Computed values

Task: estimate the HSE06 + SOC result for YPtGe$_2$ (Immm).
Answer: intrinsic conductivity per unit relaxation time (σ/τ) at T = 300 K 230 ×10¹⁸ per Ω m s, intrinsic conductivity per unit relaxation time (σ/τ) at T = 600 K 230 ×10¹⁸ per Ω m s and intrinsic conductivity per unit relaxation time (σ/τ) at T = 900 K 230 ×10¹⁸ per Ω m s

Task: estimate the r2SCAN+U+rVV10 result for WP$_5$O$_{15}$ (P2$_1$/m).
Answer: convex hull distance ΔE$_{hull}$ 100 meV/atom and mass per unit volume 3.32 g/cc

Q: What does HISS give for Sr$_3$Ca$_3$Ga$_4$As$_8$ (C2)?
A: The direction-averaged hole mass m$_h$ (harmonic mean) is 0.266 m_0 and the mixing enthalpy with respect to C2/c Ca$_3$Ga$_2$As$_4$ and C2/c Sr$_3$Ga$_2$As$_4$ is 5.681 meV/atom.

Experimentally, undoped GaSe (R3m) has a band gap of 2.0 eV.
Q: What does HSE06+D3(BJ) give for a Pt atom occupying a Ga lattice site (Pt$_\text{Ga}$) (site 1 of 2) in gamma-gallium selenide (1/14 substitution) (remark: doubtful)?
A: The theoretical widest gap in the density of states around E$_F$ is 0.545 eV.

Task: estimate the HSE06 result for Na$_4$TiS$_4$ (P$\bar{4}$2$_1$c).
Answer: theoretical electronic band gap 3.4 eV

Q: What does HSE06 give for the (010) surface of FeMo3S4 (P-1) (ending in FeS over S, from the bulk band edges)?
A: The E$_{vac}$ − E$_{VBM}$ is 5.3 eV.

Task: estimate the HSE06+D3 result for C$_3$H$_{12}$AlN (R3m).
Answer: theoretical electronic band gap 6.7 eV

Task: estimate the r2SCAN+rVV10 result for KSeH (P21/m).
Answer: density-of-states mass of conduction electrons 0.38 m_0, 300 K effective density of conduction-band states N$_C$ 5.8e+18 cm^-3, energy difference between the first and second conduction bands 0.41 eV, hole effective mass m$_p$* 1.5 m_0, density of states effective mass of holes 1.8 m_0 and valence-band effective DOS at 300 K 6.3e+19 cm^-3

Q: What does PBEsol give for Sc$_3$SiO (P4/mbm)?
A: The θ$_D$ from elastic constants is 562.7 K.

Q: What does r2SCAN+rVV10 with HSE06 band edges give for a K monovacancy (V$_\text{K}$) in K$_2$ThSeS$_2$ (C2/m) (Wyckoff position 2a (0, 0, 0)) (remark: further charges may be stable)?
A: The charge-state transition level (0/1-) referenced to the VBM is 0.89 eV and the charge-state transition level (0/1-) under the CBM is 2.77 eV.

Task: estimate the r2SCAN+rVV10 result for C$_{18}$H$_{17}$N$_3$O$_2$ (P$\bar{1}$).
Answer: formation energy 0.0 eV atom⁻¹

Task: estimate the LDA result for YPd$_5$Al$_2$ (I4/mmm).
Answer: electronic density of states near the Fermi level (within about 0.2 eV) 0.271 states/eV per atom

Task: estimate the r2SCAN with HSE06 band edges result for a native Pr interstitial (Pr$_\text{i}$) in Pr$_2$(HPO$_3$)$_3$·H$_2$O (P2$_1$/c).
Answer: ZPL for capture of a valence-band hole (initial charge state +2) 4.10 eV, Franck-Condon shift d$_{FC}$ for capture of a hole by a center of charge +2 1.07 eV, mean phonon energy of the q → q + 1 hole-capture transition with q = +2 69 meV, classical barrier height E$_b$ for nonradiative h⁺ capture at q = +2 2.17 eV, emission peak energy for radiative hole capture in charge state +2 3.04 eV and full width at half maximum of the emission band at 300 K for hole capture at charge +2 0.69 eV

Task: estimate the r2SCAN result for BeGaAlSe4 (I-4).
Answer: hole effective mass in the ab plane 0.67 m_0 and m*$_h$,∥c 0.94 m_0

Task: estimate the r2SCAN+rVV10 result for Cs$_2$CuNbTe$_4$ (Fddd).
Answer: volume 39 Å3/atom

Task: estimate the r2SCAN result for Sc2N (P63mc).
Answer: mean imaginary part of the interband dielectric function from 800 to 2500 nm 25